According to r²SCAN, NiPd$_3$Ga$_2$ (space group #72) has an E above hull of 90 meV/atom, a cohesive energy per atom of 4.25 eV/atom, an electronic DOS g(E$_F$) of 0.44 per eV per atom, a Sommerfeld constant without mass enhancement of 6.18 mJ/(mol K²) and a calculated density of 9.99 g/cm3.
According to r²SCAN, CaCrCuAs$_2$ (space group #119) has an E above hull of 124 meV/atom, a cohesive energy per atom of 3.65 eV/atom, an electronic DOS g(E$_F$) of 0.41 per eV per atom, a Sommerfeld constant without mass enhancement of 4.90 mJ/(mol K²) and a calculated density of 5.31 g/cm3.
According to r²SCAN, La6Ru2Zn (space group C2/m) has an E above hull of 56 meV/atom, a cohesive energy per atom of 4.43 eV/atom, an electronic DOS g(E$_F$) of 0.88 per eV per atom, a Sommerfeld constant without mass enhancement of 18.72 mJ/(mol K²) and a calculated density of 7.23 g/cm3.
At the r²SCAN level, Ba3Sc2MoO9 (space group P-3m1) shows a heat capacity at constant volume (50 K) of 60 J/(mol K), a heat capacity at constant volume (100 K) of 147 J/(mol K), a heat capacity at constant volume (200 K) of 253 J/(mol K), a heat capacity at constant volume (298 K) of 304 J/(mol K), a heat capacity at constant volume (600 K) of 352 J/(mol K) and a heat capacity at constant volume (1000 K) of 366 J/(mol K).
According to PBEsol+DMFT, LaNi$_3$PtGa$_6$ (space group #38) has a γ$_{el}$ of 13.01 mJ/(mol K²).
According to r²SCAN+rVV10, LaCoIn2Bi (space group P4/mmm) has an E above hull of 152 meV/atom, a cohesive energy per atom of 3.79 eV/atom, an electronic DOS g(E$_F$) of 0.68 per eV per atom, a Sommerfeld constant without mass enhancement of 8.05 mJ/(mol K²), a calculated density of 8.38 g/cm3 and a formation energy per atom including spin-orbit coupling of -0.395 eV/atom.
According to r²SCAN, Zr$_2$TcRu (space group #225) has an E above hull of 0.0 meV/atom, a cohesive energy per atom of 6.58 eV/atom, an electronic DOS g(E$_F$) of 0.41 per eV per atom, a Sommerfeld constant without mass enhancement of 3.88 mJ/(mol K²) and a calculated density of 9.10 g/cm3.
At the r²SCAN level, Zr$_4$AuSnC$_2$ (space group #187) shows an E above hull of 44 meV/atom, a cohesive energy per atom of 6.41 eV/atom, an electronic DOS g(E$_F$) of 0.56 per eV per atom, a Sommerfeld constant without mass enhancement of 10.64 mJ/(mol K²), a calculated density of 8.33 g/cm3 and a formation energy per atom including spin-orbit coupling of -0.830 eV/atom.
At the r²SCAN+rVV10 level, ZrSe$_3$ (space group #11) shows a heat capacity at constant volume (50 K) of 33.2 J/(mol K), a heat capacity at constant volume (100 K) of 66.4 J/(mol K), a heat capacity at constant volume (200 K) of 88.4 J/(mol K), a heat capacity at constant volume (298 K) of 94.4 J/(mol K), a heat capacity at constant volume (600 K) of 98.4 J/(mol K) and a heat capacity at constant volume (1000 K) of 99.2 J/(mol K). Experiment gives ZrSe3 (P21/m) a heat capacity of 102 J/(mol K) (monoclinic quasi-1D ZrSe3, ceramic, 300 K, PPMS calorimetry).
According to PBEsol+DMFT, ZrV$_2$C$_2$ (space group #71) has a γ$_{el}$ of 4.795 mJ/(mol K²).
At the r²SCAN level, LiMoO2(PO4) (space group P21/c) shows a phonon contribution to the entropy (T = 50 K) of 9.0 J/(mol K), a phonon contribution to the entropy (T = 100 K) of 36.0 J/(mol K), a phonon contribution to the entropy (T = 200 K) of 96.3 J/(mol K), a phonon contribution to the entropy (T = 298 K) of 149.4 J/(mol K), a phonon contribution to the entropy (T = 600 K) of 271.8 J/(mol K) and a phonon contribution to the entropy (T = 1000 K) of 377.1 J/(mol K).
According to r²SCAN, inverse Heusler Mn$_2$NiGa (space group #216) has an E above hull of 33 meV/atom, a cohesive energy per atom of 3.74 eV/atom, an electronic DOS g(E$_F$) of 0.49 per eV per atom, a Sommerfeld constant without mass enhancement of 4.64 mJ/(mol K²) and a calculated density of 7.64 g/cm3.
According to r²SCAN, LaNiPdGa (space group #164) has an E above hull of 43 meV/atom, a cohesive energy per atom of 4.55 eV/atom, an electronic DOS g(E$_F$) of 0.56 per eV per atom, a Sommerfeld constant without mass enhancement of 5.28 mJ/(mol K²) and a calculated density of 7.96 g/cm3.
At the r²SCAN level, Ni3Al with Pd on 2 of 15 Ni sites and Pb on 2 of 5 Al sites (remark: it fails the test of stability) shows a volumetric change from elements to compound of -9.82 %, an energy of formation ΔE$_f$ of -0.183 eV/atom and a formation energy relative to competing phases of 0.12 eV/atom.
According to PBEsol+DMFT, NiGe$_2$SeTe$_2$ (space group #139) (remark: not the ground state) has a γ$_{el}$ of 24.426 mJ/(mol K²).
According to PBEsol+DMFT, RuCo2NiAl2 (space group P3m1) (at 2.5 GPa) has a γ$_{el}$ of 32.580 mJ/(mol K²).
At the PBEsol+DMFT level, the (10-10) surface of Sc3Rh2In3 (space group P-62m) (6.4 Å film) shows a γ$_{el}$ of 16.008 mJ/(mol K²).
At the r²SCAN level, Sc$_5$CoAu$_4$ (space group #123) shows an E above hull of 11 meV/atom, a cohesive energy per atom of 4.60 eV/atom, an electronic DOS g(E$_F$) of 0.59 per eV per atom, a Sommerfeld constant without mass enhancement of 13.9 mJ/(mol K²), a calculated density of 9.53 g/cm3 and a formation energy per atom including spin-orbit coupling of -0.775 eV/atom.
According to PBEsol+DMFT, W$_2$VSnSe$_8$ (space group #156) (on the lattice of W2VSnS8) has a γ$_{el}$ of 19.92 mJ/(mol K²).
At the r²SCAN level, VFe$_6$Al (space group #123) shows an E above hull of 16 meV/atom, a cohesive energy per atom of 4.67 eV/atom, an electronic DOS g(E$_F$) of 0.52 per eV per atom, a Sommerfeld constant without mass enhancement of 9.76 mJ/(mol K²) and a calculated density of 7.07 g/cm3.
According to PBEsol, TaSiBi (space group P4/nmm) has a lowest Γ-point phonon frequency excluding acoustic modes (imaginary reported as negative) of 74.59 cm^-1, an α$_V$/3 (300 K) of 8.921 ×10⁻⁶ K⁻¹, a mode-averaged Grüneisen parameter at T = 300 K of 1.690, a heat capacity C$_p$ at 300 K of 70.95 J/(mol K) and an entropy at 298.15 K of 98.91 J/(mol K).
At the r²SCAN level, FeIrCuGa (space group #216) shows an E above hull of 77 meV/atom, a cohesive energy per atom of 4.82 eV/atom, an electronic DOS g(E$_F$) of 0.50 per eV per atom, a Sommerfeld constant without mass enhancement of 4.72 mJ/(mol K²), a calculated density of 12.06 g/cm3 and a formation energy per atom including spin-orbit coupling of -0.186 eV/atom.
According to PBEsol+DMFT, L12 PtPd$_3$ (space group #221) has a γ$_{el}$ of 16.608 mJ/(mol K²).
At the r²SCAN level, AgZn$_5$Al$_2$ (space group #55) shows an E above hull of 62 meV/atom, a cohesive energy per atom of 2.14 eV/atom, an electronic DOS g(E$_F$) of 0.29 per eV per atom, a Sommerfeld constant without mass enhancement of 5.36 mJ/(mol K²) and a calculated density of 6.68 g/cm3.
According to r²SCAN, WMnCo (space group #74) has an E above hull of 188 meV/atom, a cohesive energy per atom of 5.25 eV/atom, an electronic DOS g(E$_F$) of 0.57 per eV per atom, a Sommerfeld constant without mass enhancement of 4.02 mJ/(mol K²), a calculated density of 13.22 g/cm3 and a formation energy per atom including spin-orbit coupling of 0.071 eV/atom.
According to PBEsol+DMFT, HfTiGe (space group P4/nmm) has a γ$_{el}$ of 6.975 mJ/(mol K²).
At the r²SCAN level, VFe9Al2 (space group P4/mmm) shows an E above hull of 60 meV/atom, a cohesive energy per atom of 4.59 eV/atom, an electronic DOS g(E$_F$) of 0.42 per eV per atom, a Sommerfeld constant without mass enhancement of 11.9 mJ/(mol K²) and a calculated density of 6.97 g/cm3.
According to r²SCAN, MgNi$_3$N (space group #221) has an E above hull of 107 meV/atom, a cohesive energy per atom of 4.29 eV/atom, an electronic DOS g(E$_F$) of 0.58 per eV per atom, a Sommerfeld constant without mass enhancement of 6.85 mJ/(mol K²) and a calculated density of 6.61 g/cm3.
According to r²SCAN+rVV10, In3AlSb4 (space group I-42m) has a heat capacity at constant volume (50 K) of 84.0 J/(mol K), a heat capacity at constant volume (100 K) of 142.4 J/(mol K), a heat capacity at constant volume (200 K) of 180.0 J/(mol K), a heat capacity at constant volume (298 K) of 190.4 J/(mol K), a heat capacity at constant volume (600 K) of 196.8 J/(mol K) and a heat capacity at constant volume (1000 K) of 198.4 J/(mol K).
According to r²SCAN, Ba2IrPd3Sb4 (space group P-4m2) has an E above hull of 42 meV/atom, a cohesive energy per atom of 4.14 eV/atom, an electronic DOS g(E$_F$) of 0.57 per eV per atom, a Sommerfeld constant without mass enhancement of 13.5 mJ/(mol K²), a calculated density of 8.70 g/cm3 and a formation energy per atom including spin-orbit coupling of -0.762 eV/atom.
According to r²SCAN, Ti$_2$VFe$_3$ (space group #123) has an E above hull of 20 meV/atom, a cohesive energy per atom of 4.85 eV/atom, an electronic DOS g(E$_F$) of 0.59 per eV per atom, a Sommerfeld constant without mass enhancement of 8.34 mJ/(mol K²) and a calculated density of 6.55 g/cm3.
At the PBEsol+DMFT level, TiIrGe (space group #216) shows a γ$_{el}$ of 12.612 mJ/(mol K²).